{"formula": "GaAl2BP4", "sg": "P3m1", "xc": "DFT (r2SCAN)", "lowest optical phonon at the zone centre (negative if imaginary) [cm⁻¹]": 79.27}
{"formula": "ZnTi3", "sg": "#139", "xc": "PET-OMat-S (machine-learned potential)", "lowest optical phonon at the zone centre (negative if imaginary) [cm⁻¹]": 166.7}
{"formula": "GeSiO4", "sg": "P-421m", "xc": "DFT-PBEsol", "lowest optical phonon at the zone centre (negative if imaginary) [cm⁻¹]": 185.5, "mean electronic relative permittivity": 3.892, "long-wavelength refractive index (mean over directions)": 1.973, "birefringence (extraordinary less ordinary index)": 0.070}
{"formula": "Mg5Hf", "sg": "#65", "xc": "DFT-PBEsol", "lowest optical phonon at the zone centre (negative if imaginary) [cm⁻¹]": 146.0}
{"formula": "ordered BaSe0.25Te0.75", "sg": "#47", "case": "-1.6% biaxial strain in the (001) plane", "xc": "DFT-PBEsol", "lowest optical phonon at the zone centre (negative if imaginary) [cm⁻¹]": 38.50, "mean electronic relative permittivity": 6.201, "long-wavelength refractive index (mean over directions)": 2.490}
{"formula": "Nb2TiSi2C5", "sg": "#160", "xc": "DFT-PBEsol", "lowest optical phonon at the zone centre (negative if imaginary) [cm⁻¹]": 64.20}
{"formula": "cesium hexafluoroosmate(V)", "sg": "#166", "case": "+2.4% shear strain between [1-100] and [11-20]", "xc": "MACE-MPA-0 (machine-learned potential)", "lowest optical phonon at the zone centre (negative if imaginary) [cm⁻¹]": 31.86}
{"formula": "Sc2CO", "sg": "R-3m", "xc": "DFT-PBEsol", "lowest optical phonon at the zone centre (negative if imaginary) [cm⁻¹]": 80.83}
{"formula": "GaClBr2", "sg": "#1", "xc": "r2SCAN+D3(BJ)", "lowest optical phonon at the zone centre (negative if imaginary) [cm⁻¹]": 70.00}
{"formula": "Cd5SeTe4", "sg": "R3m", "case": "on the lattice of Hg5SeTe4", "xc": "PET-OMat-S (machine-learned potential)", "lowest optical phonon at the zone centre (negative if imaginary) [cm⁻¹]": 21.54}
{"formula": "ordered RhCd0.5Hg1.5", "sg": "#65", "case": "-3% uniaxial strain along [010]", "xc": "DFT (r2SCAN)", "lowest optical phonon at the zone centre (negative if imaginary) [cm⁻¹]": 63.35}
{"formula": "ZnAgCuSiS4", "sg": "#82", "xc": "PET-OMAD-S (machine-learned potential)", "lowest optical phonon at the zone centre (negative if imaginary) [cm⁻¹]": 63.77}
{"formula": "SnWHf", "sg": "#139", "xc": "DFT (r2SCAN)", "lowest optical phonon at the zone centre (negative if imaginary) [cm⁻¹]": 73.01}
{"formula": "Sr2Ru2NiIrAs4", "sg": "C222", "xc": "PET-OMat-S (machine-learned potential)", "lowest optical phonon at the zone centre (negative if imaginary) [cm⁻¹]": 13.41}
{"formula": "W3Mo2V", "sg": "#123", "xc": "MACE-MPA-0 (machine-learned potential)", "lowest optical phonon at the zone centre (negative if imaginary) [cm⁻¹]": 90.03}
{"formula": "Zn2MgSe3", "sg": "#186", "observed": "Zn2MgSe3 (alloy, P63mc): thermal conductivity = 2.287 W/(m K) (295 K, photopyroelectric calorimetry)", "xc": "PET-MAD-S 1.6 (machine-learned potential)", "lowest optical phonon at the zone centre (negative if imaginary) [cm⁻¹]": 27.58, "mean lattice thermal conductivity at 300 K [W/(m K)]": 13.19, "lattice thermal conductivity across the c axis at 300 K [W/(m K)]": 14.28, "lattice thermal conductivity along the c axis at 300 K [W/(m K)]": 11.00, "mean lattice thermal conductivity at 300 K with a single isotope of each element [W/(m K)]": 14.03}